DFT results

Formula & Symmetry & System & Theory & Remark & Result & experiment \\
\hline
ZnSiPSb & Cc & +1.5% biaxial strain in the (001) plane, other dimensions held & PBEsol & doubtful & ε$_∞$ (isotropic average) 14.62; long-wavelength index of refraction (isotropic average) 3.823 & - \\
bixbyite In$_2$O$_3$ & - & (001) biaxial strain, ε = -1.2% & r²SCAN+D4 & - & ε$_∞$ (isotropic average) 4.283; long-wavelength index of refraction (isotropic average) 2.070 & unstrained In2O3 (Ia-3): electronic permittivity 3.95; unstrained In2O3 (cubic, Tl2O3 type, Ia-3): refractive index 2.08 (at 589.3 nm) \\
trigonal ZnSe & P3m1, trigonal & - & r²SCAN+D3(BJ) & - & ε$_∞$ (isotropic average) 6.351; long-wavelength index of refraction (isotropic average) 2.520 & ZnSe (F-43m): electronic permittivity 5.9, refractive index 2.61 (at 600 nm, CVD material) \\
GaAlP2 & C2/m & - & PBEsol & doubtful & ε$_∞$ (isotropic average) 12.05; long-wavelength index of refraction (isotropic average) 3.471 & - \\
monoclinic Bi$_2$Au$_2$Rb$_3$Cs & Pm, monoclinic & - & r2SCAN & doubtful & ε$_∞$ (isotropic average) 7.266; long-wavelength index of refraction (isotropic average) 2.696 & - \\
tetragonal Na$_4$K$_3$RbS$_4$ & I4mm, tetragonal & - & r2SCAN & - & ε$_∞$ (isotropic average) 3.259; long-wavelength index of refraction (isotropic average) 1.805; Δn (n$_e$ − n$_o$) 0.007 & - \\
hexagonal Al$_5$C$_3$N & P6$_3$mc, hexagonal & (0001) biaxial strain, ε = -1% & AK13 & - & ε$_∞$ (isotropic average) 6.293; long-wavelength index of refraction (isotropic average) 2.509 & - \\
trigonal SnZnTeO$_6$ & P312, trigonal & at the lattice parameters of CdSnTeO$_6$ & PBEsol+D3(BJ)+U & - & ε$_∞$ (isotropic average) 4.367; long-wavelength index of refraction (isotropic average) 2.090 & - \\
cubic TaTl$_3$Te$_4$ & I$\bar{4}$3m, cubic & - & PBEsol & doubtful & ε$_∞$ (isotropic average) 11.22; long-wavelength index of refraction (isotropic average) 3.349 & - \\
tetragonal ZnLiCsSe$_2$ & I$\bar{4}$m2, tetragonal & - & LDA & - & ε$_∞$ (isotropic average) 5.377; long-wavelength index of refraction (isotropic average) 2.319; Δn (n$_e$ − n$_o$) -0.185 & - \\
Pb3WO6 & C2/m & - & PBEsol & - & ε$_∞$ (isotropic average) 7.619; long-wavelength index of refraction (isotropic average) 2.760 & - \\
trigonal TiBaP$_2$S$_8$ & P$\bar{3}$, trigonal & (0001) biaxial strain, ε = +4.5% & PBEsol & doubtful & ε$_∞$ (isotropic average) 10.94; long-wavelength index of refraction (isotropic average) 3.308 & - \\
BaSr3Cl8 & Pm-3m & - & PBEsol & - & ε$_∞$ (isotropic average) 3.029; isotropic average of the lattice thermal conductivity tensor at room temperature 1.938 W m-1 K-1; isotropic average of the lattice thermal conductivity tensor at room temperature in the absence of isotopic disorder 1.949 W m-1 K-1; long-wavelength index of refraction (isotropic average) 1.740; Δn (n$_e$ − n$_o$) 0.000 & - \\
orthorhombic Cs$_2$H$_2$FCl$_3$ & Fmm2, orthorhombic & +2.4% [100] uniaxial strain, lateral dimensions fixed & r2SCAN & - & ε$_∞$ (isotropic average) 2.265; long-wavelength index of refraction (isotropic average) 1.505 & - \\
Cs2PbCl3I & I4mm & - & PBEsol & - & ε$_∞$ (isotropic average) 3.494; long-wavelength index of refraction (isotropic average) 1.869 & - \\
orthorhombic HfSiGe$_2$O$_8$ & Cmmm, orthorhombic & - & PBEsol & - & ε$_∞$ (isotropic average) 4.383; long-wavelength index of refraction (isotropic average) 2.094 & - \\
monoclinic In$_2$H$_2$O$_2$SeS & Pm, monoclinic & - & PBEsol & doubtful & ε$_∞$ (isotropic average) 5.353; long-wavelength index of refraction (isotropic average) 2.314 & - \\
MgZn3STe3 & Pmm2 & - & PBEsol & doubtful & ε$_∞$ (isotropic average) 7.568; long-wavelength index of refraction (isotropic average) 2.751 & - \\
rhombohedral Ba$_4$As$_2$HBr & R$\bar{3}$m, rhombohedral & (0001) biaxial strain, ε = +3% & SOGGA & - & ε$_∞$ (isotropic average) 6.941; long-wavelength index of refraction (isotropic average) 2.635 & - \\
Zn2SnGe2O8 & C2/m & - & PBEsol & - & ε$_∞$ (isotropic average) 4.275; long-wavelength index of refraction (isotropic average) 2.068 & - \\
tetragonal GaCu$_2$BTe$_4$ & I$\bar{4}$, tetragonal & ε_[100] = -0.5%, uniaxial & PBEsol & doubtful & ε$_∞$ (isotropic average) 13.21; long-wavelength index of refraction (isotropic average) 3.634 & - \\
monoclinic Cd$_3$MgS$_2$TeSe & Cm, monoclinic & - & r2SCAN & - & ε$_∞$ (isotropic average) 5.664; long-wavelength index of refraction (isotropic average) 2.380 & - \\
Rb3NbSeTe3 & R3m & -1.2% biaxial strain in the (0001) plane & PBEsol & doubtful & ε$_∞$ (isotropic average) 5.302; long-wavelength index of refraction (isotropic average) 2.303 & - \\
CsRbCaCl4 & I4mm & - & AM05 & - & ε$_∞$ (isotropic average) 2.507; long-wavelength index of refraction (isotropic average) 1.583; Δn (n$_e$ − n$_o$) 0.002 & - \\
orthorhombic Sr$_3$BaH$_4$N$_4$ & Imm2, orthorhombic & - & PBEsol & doubtful & ε$_∞$ (isotropic average) 4.626; long-wavelength index of refraction (isotropic average) 2.151 & - \\
tetragonal LuSeF & P4/nmm, tetragonal & - & SOGGA & doubtful & ε$_∞$ (isotropic average) 7.255; long-wavelength index of refraction (isotropic average) 2.693 & - \\
tetragonal AlCd$_2$LiSe$_4$ & I$\bar{4}$, tetragonal & under 2 GPa pressure & r²SCAN+D4 & - & ε$_∞$ (isotropic average) 5.445; long-wavelength index of refraction (isotropic average) 2.333; Δn (n$_e$ − n$_o$) -0.036 & - \\
cubic GaB$_3$N$_4$ & P$\bar{4}$3m, cubic & - & PBEsol & - & ε$_∞$ (isotropic average) 4.994; isotropic average of the lattice thermal conductivity tensor at room temperature 98.62 W m-1 K-1; isotropic average of the lattice thermal conductivity tensor at room temperature in the absence of isotopic disorder 109.4 W m-1 K-1; long-wavelength index of refraction (isotropic average) 2.235; Δn (n$_e$ − n$_o$) 0.000 & - \\
hexagonal Mg$_6$Se$_5$S & P$\bar{6}$2m, hexagonal & - & r2SCAN & - & ε$_∞$ (isotropic average) 5.665; long-wavelength index of refraction (isotropic average) 2.380; Δn (n$_e$ − n$_o$) -0.003 & - \\
rhombohedral CdPbSe$_2$ & R3m, rhombohedral & - & PBEsol & doubtful & ε$_∞$ (isotropic average) 8.323; long-wavelength index of refraction (isotropic average) 2.885 & - \\
orthorhombic Au$_2$Cs$_4$PSb & Amm2, orthorhombic & - & PBEsol & doubtful & ε$_∞$ (isotropic average) 7.404; long-wavelength index of refraction (isotropic average) 2.721 & - \\
LaYO2F2 & P4mm & - & r²SCAN+D3(BJ) & - & ε$_∞$ (isotropic average) 3.319; long-wavelength index of refraction (isotropic average) 1.822; Δn (n$_e$ − n$_o$) -0.114 & - \\